DFT results

| compound | symmetry | system | method | remark | calculated band gap [eV] | experiment |
|---|---|---|---|---|---|---|
| MnTe2 | P-3m1 | sheet, 1 layer | r2SCAN+rVV10 | - | 0.00 | - |
| U2CeO6 | P-3m1 | - | HSE06 | - | 0.00 | - |
| TaO2F | Imma | - | HSE06 | - | 4.09 | TaO2F (Pm-3m): optical gap 4.1 eV (powder, diffuse reflectance) |
| TiTa2Mo | F-43m | - | HSE06 | - | 0.00 | - |
| Pd7Ag6 | R-3m | (10-11) surface, 8.8 Å film | r²SCAN | - | 0.00 | - |
| UCuKSe3 | Cmcm | - | HSE06 | - | 2.07 | - |
| RbGeBrF2 | P21/m | - | HSE06 | - | 4.70 | - |
| Li2CS3 | P21/m | - | HISS | - | 2.75 | - |
| CuAg2AsSe4 | Ama2 | - | HSE06 | - | 0.00 | - |
| Cd5HgO6 | C2/m | - | HSE06 | doubtful | 0.24 | - |
| HfSe2 | P-3m1 | - | HSE06+D3 | - | 0.81 | band gap 1.22 eV (CdI2-type layered hexagonal, single crystal, 300 K, optical absorption) |
| MgCaRb2Sb2 | P-4m2 | - | HSE06 | - | 1.84 | - |
| ordered Sn0.5Ge0.5O2 | I-4 | - | DD-r2SCANH with spin-orbit coupling | - | 6.84 | - |
| Cu2CdGeSe4 | C2 | - | HSE06 | - | 0.91 | Cu2CdGeSe4 (I-42m): band gap 1.14 eV (powder, external quantum efficiency edge) |
| ZnAu4Cu4 | I4/mmm | - | r²SCAN | - | 0.00 | - |
| CrRbS2 | C2/c | - | r²SCAN | - | 0.73 | - |